Values from experiment

Pb (fcc, Fm-3m, 4 atoms per cell, 293 K) | lab-measured | cell volume V 120.9 Å³, or 30.23 Å³ per atom
CuBr (F-43m, 8 atoms per cell, diffraction) | lab-measured | cell volume V 197.1 Å³, or 24.64 Å³ per atom
CdH5C4N3O6 (P21/c, Z = 4, 298 K, diffraction) | lab-measured | cell volume V 796 Å³, or 10.47 Å³ per atom
USnTe (tetragonal, P4/nmm, 6 atoms per cell) | lab-measured | cell volume V 165.7 Å³, or 27.61 Å³ per atom
Na2S2O6 (K1_1 type, P321, 30 atoms per cell) | lab-measured | cell volume V 422.9 Å³, or 14.10 Å³ per atom
CuAs7PS7Cl (P21/c, Z = 4, 123 K, diffraction) | lab-measured | cell volume V 1696 Å³, or 24.95 Å³ per atom
Zr2CoH5 (P4/ncc, 32 atoms per cell, diffraction) | lab-measured | cell volume V 268.8 Å³, or 8.40 Å³ per atom
Ba3GaSe4Cl (Pnma, Z = 4, 153 K, diffraction) | lab-measured | cell volume V 1092 Å³, or 30.33 Å³ per atom
Sc2MnB2Rh5 (P4/mbm, Z = 2, diffraction) | lab-measured | cell volume V 268.6 Å³, or 13.43 Å³ per atom
Mg5Si16Pd10 (F-43m, 124 atoms per cell, diffraction) | lab-measured | cell volume V 1995 Å³, or 16.09 Å³ per atom
NaNO3 (calcite type (NaNO3 structure), hexagonal cell, R-3c, hexagonal axes, Z = 6, 548 K) | lab-measured | cell volume V 390.9 Å³, or 13.03 Å³ per atom
Sb2O3 (Fd-3m, 80 atoms per cell, diffraction) | lab-measured | cell volume V 1382 Å³, or 17.28 Å³ per atom
TbCoO3 (Pnma, 20 atoms per cell, 0.25 K, neutron powder diffraction) | lab-measured | cell volume V 207.6 Å³, or 10.38 Å³ per atom
Sb4Cl2O5 (P21/c, 22 atoms per cell, 293 K, diffraction) | lab-measured | cell volume V 429.2 Å³, or 19.51 Å³ per atom
ZnPb2Si2O7 (P-421m, Z = 2) | lab-measured | cell volume V 334.4 Å³, or 13.94 Å³ per atom
TbP4HO12 (P21/c, 72 atoms per cell, 293 K, diffraction) | lab-measured | cell volume V 920.9 Å³, or 12.79 Å³ per atom
Th2TeN2 (I4/mmm, Z = 2, diffraction) | lab-measured | cell volume V 218.1 Å³, or 21.81 Å³ per atom
Cu4O3 (I41/amd, Z = 4) | lab-measured | cell volume V 338.4 Å³, or 12.09 Å³ per atom
NaF (rock salt, Fm-3m, 8 atoms per cell) | lab-measured | cell volume V 98.87 Å³, or 12.36 Å³ per atom
AgAuZn2 (L2_1 Cu2MnAl type, Fm-3m, 16 atoms per cell, slow cooled to room temperature) | lab-measured | cell volume V 249.6 Å³, or 15.60 Å³ per atom
CdRh2O4 (Fd-3m, 56 atoms per cell, powder, diffraction) | lab-measured | cell volume V 665.3 Å³, or 11.88 Å³ per atom
BaS3 (P-421m, 8 atoms per cell, single crystal, X-ray diffraction) | lab-measured | cell volume V 196.8 Å³, or 24.60 Å³ per atom
YTl3 (Pm-3m, Z = 1, diffraction) | lab-measured | cell volume V 102.5 Å³, or 25.63 Å³ per atom
Sc3RhC4 (C2/m, Z = 4, diffraction) | lab-measured | cell volume V 369.6 Å³, or 11.55 Å³ per atom
Ca4In3Au10 (Cmce, 68 atoms per cell, 273 K, diffraction) | lab-measured | cell volume V 1402 Å³, or 20.62 Å³ per atom
KCdN3O6 (Pm-3, Z = 1, diffraction) | lab-measured | cell volume V 151 Å³, or 13.73 Å³ per atom
SrPbF6 (P42/mmc, 16 atoms per cell, diffraction) | lab-measured | cell volume V 243.2 Å³, or 15.20 Å³ per atom
PtCu3 (cubic, Pm-3m, 4 atoms per cell) | lab-measured | cell volume V 51.35 Å³, or 12.84 Å³ per atom
MnTe2O5 (P42/nbc, Z = 8, diffraction) | lab-measured | cell volume V 997 Å³, or 15.58 Å³ per atom
CaTl3 (cubic, Pm-3m, Z = 1) | lab-measured | cell volume V 110.2 Å³, or 27.54 Å³ per atom
FeTa2O6 (tapiolite, P42/mnm, 18 atoms per cell) | lab-measured | cell volume V 208.9 Å³, or 11.61 Å³ per atom
Gd3Ga5O12 (garnet, Ia-3d, 160 atoms per cell, single crystal) | lab-measured | cell volume V 1899 Å³, or 11.87 Å³ per atom